Simulation summary

CsSrOsO₄ (space group P4/nmm, no. 129) by r2SCAN meta-GGA -> site magnetic moment (max.) 1.05 μB, magnetisation μ_0M 0.00 T, energy gain of the FM state over the most stable alternative spin configuration -164 meV per magnetic atom
LaMgPd (space group P-62m, no. 189) by r2SCAN meta-GGA -> cell volume per atom 24.0 Å³/atom
Re₃Ru₂Be (space group P-62m, no. 189) by r2SCAN meta-GGA -> calculated electronic band gap 0.00 eV
SiS₂ (space group P4₁2₁2, no. 92) by DFT (PBEsol) -> elastic stiffness c13 17.04 GPa, elastic stiffness c33 33.33 GPa, elastic stiffness c44 34.07 GPa, ν (Hill average) 0.185, longitudinal acoustic velocity (polycrystalline average) 4.778 km/s, v_t (polycrystal) 2.969 km/s
CSi₅ (space group I-4m2, no. 119) by DFT (PBEsol) -> elastic stiffness c44 85.57 GPa, ν (Hill average) 0.248, empirically predicted hardness H_V 10.46 GPa, longitudinal acoustic velocity (polycrystalline average) 8.953 km/s, v_t (polycrystal) 5.182 km/s, Debye characteristic temperature from elastic data 674.6 K
SrAg₂As₂ (space group I4/mmm, no. 139) by DFT (PBE) -> a-axis lattice constant 4.395 Å, c-axis lattice parameter 11.75 Å, mass density 6.633 g/cm^3, mean nearest-neighbor separation 2.817 Å, mean interatomic distance between strontium and its 16 nearest neighbouring atoms 3.521 Å
full-Heusler NbFe₂Al by r2SCAN meta-GGA -> calculated min. direct gap 0.664 eV
Rb₂HgO₂ (space group I4/mmm, no. 139) by GLLB-SC -> electron band mass 0.99 m0
PbTe₃ (space group I4/mcm, no. 140) by r2SCAN+rVV10 -> cell volume per atom 34.3 Å³/atom
YZnSbTe (space group R3m, no. 160) by r2SCAN+rVV10 -> cell volume per atom 30.6 Å³/atom
FeO(OH) (space group P1, no. 1) by r2SCAN meta-GGA -> E_hull (compound itself excluded from the hull) 79 meV/atom
Cs₂Pb₂O₃ (space group I2₁3, no. 199) by DD-r2SCANH with spin-orbit coupling -> energy by which the lowest direct gap exceeds the band gap with the DD-r2SCANH functional 0.00 eV
Sr₃Rh₃C₂ (space group P-62m, no. 189), spin-unpolarized by r2SCAN meta-GGA -> mass density 6.07 g/cm^3, cohesion energy 4.61 eV atom⁻¹, density of states at the Fermi energy 0.47 per eV per atom
TaTiW₂ (space group P4/mmm, no. 123) by DFT (PBEsol) -> ΔE_f -0.01 eV atom⁻¹
LaCoH₅ (space group Immm, no. 71) by r2SCAN meta-GGA -> mass density 5.37 g/cm^3, E_hull (compound itself excluded from the hull) 27 meV/atom, cohesion energy 3.38 eV atom⁻¹
rock-salt RbBr, under 4.5 GPa pressure by DFT (PBEsol) (remark: doubtful) -> mean linear thermal expansivity at 300 K 13.43 ppm/°C, macroscopic Grüneisen parameter at 300 K 1.140; vs experiment: RbBr (Fm-3m) at ambient pressure: linear thermal expansion coefficient = 37.5 10⁻⁶/K (295 K), Grüneisen parameter = 1.47 (300 K)
Sb2S3 (space group C2/m), sheet, 1 layer by MACE-MPA-0+D3(BJ) (machine-learned potential) -> cleaving energy 0.25 J/m²
RbK₂ScF₆ (space group P2₁/c, no. 14) by r2SCAN meta-GGA -> centre of gravity of the occupied Rb p-orbital PDOS -6.72 eV, energy of the F p band bottom relative to the Rb p band top 4.86 eV
YSeF (space group Pmmn) by r2SCAN+D4 (remark: without LO-TO splitting) -> highest phonon wavenumber at q = 0 (without LO–TO splitting) 364 1/cm
Ag₂RaGeS₄ (space group I-42m, no. 121) by DFT (PBEsol) -> mass density 5.68 g/cm^3
NaLa₃Fe₂O₉ (space group P3c1, no. 158) by r2SCAN+U -> ΔE_f -2.67 eV atom⁻¹
kotulskite (PdTe), -3.6% [0001] uniaxial strain by DFT (PBEsol) -> a-axis lattice constant 4.209 Å, c-axis lattice parameter 5.411 Å, mass density 9.363 g/cm^3, mean nearest-neighbor separation 2.743 Å, shortest Te–neighbor distance in the first coordination shell 2.781 Å, maximum first-shell bond length around tellurium 2.781 Å; vs experiment: unstrained PdTe (NiAs type, P63/mmc): a = 4.152, c = 5.67 Å; unstrained PdTe (kotulskite, nickeline type, P63/mmc): density = 9.18 g/cm³
Th7In9 (space group I4/mmm) by DFT (PBE) -> cell volume per atom 28.4 Å³/atom
RuAl (space group Pm-3m), on the lattice of RuSi by r2SCAN meta-GGA -> EPC constant λ 0.352, electron mean free path λ (300 K) 10.69 nm